Simulation summary

Experimentally, unstrained CuCaO2 (P4/mmm) has a = 3.853, c = 3.177 Å (powder). DFT (PBEsol) predicts that infinite-layer CuCaO<sub>2</sub> (+1% biaxial strain in the (100) plane) has a lattice constant c of 3.180 Å, a density of 4.841 g/cm³, a mean distance to the nearest neighbour of 2.050 Å, a shortest distance from O to its first shell of neighbours of 1.897 Å, a longest distance from O to its first shell of neighbours of 1.928 Å and a strain normal to the (100) plane of -0.588 %.
DFT (r2SCAN) gives monoclinic VTl<sub>2</sub>O<sub>2</sub>F<sub>3</sub> in Cm, monoclinic (remark: without LO-TO splitting) a highest zone-center phonon of 900 cm-1.
r2SCAN+rVV10 gives orthorhombic MoO<sub>3</sub>·H<sub>2</sub>O in Cmc2<sub>1</sub>, orthorhombic a lowest optical vibration of -60 cm⁻¹ and a highest vibration at Γ, with the longitudinal shift of 3538 cm⁻¹.
DFT (r2SCAN) gives tetragonal IrZr<sub>3</sub> in I-42m, tetragonal a density of 9.30 g/cm³, a cohesive energy of 6.62 eV/atom and a states at Fermi level of 1.00 per eV per atom.
In experiments on KO3Cl (P21/m), the band gap is 8.0 eV (reflection and photoemission yield spectra). DFT (PBEsol) predicts that KO<sub>3</sub>Cl phase II has a calculated band gap of 5.02 eV.
r2SCAN+rVV10 predicts that orthorhombic CuRbBr<sub>3</sub> in Pbcn, orthorhombic has a volume of 28.9 Å³/atom.
r2SCAN+rVV10 gives monoclinic PtKTe<sub>2</sub> in C2/m, monoclinic a formation energy of -0.69 eV/atom.
r2SCAN+rVV10, at 0 K, by one route predicts that monoclinic CuI<sub>3</sub> in Cm, monoclinic has a spontaneous polarisation of 28.1 μC/cm².
DFT (r2SCAN) gives LiRh2Ge in Fm-3m a highest vibration at Γ, without the longitudinal shift of 454 cm⁻¹, a lowest optical vibration of 206 cm⁻¹ and a root-mean-square frequency of the vibrations of 273 cm⁻¹.
DFT (PBE) gives Ca3Ni6B2 in R-3m a density of 4.89 g/cm³, an energy above competing phases of 86 meV/atom, a cohesive energy of 4.50 eV/atom and a states at Fermi level of 0.25 per eV per atom.
PET-OMAD-S (machine-learned potential) predicts that tetragonal In<sub>2</sub>AsN in P-4m2, tetragonal has a volume of 21.2 Å³/atom.
DFT (r2SCAN) predicts that Nb4NiP in P4/mcc has a density of 8.18 g/cm³, a cohesive energy of 6.13 eV/atom and a states at Fermi level of 0.73 per eV per atom.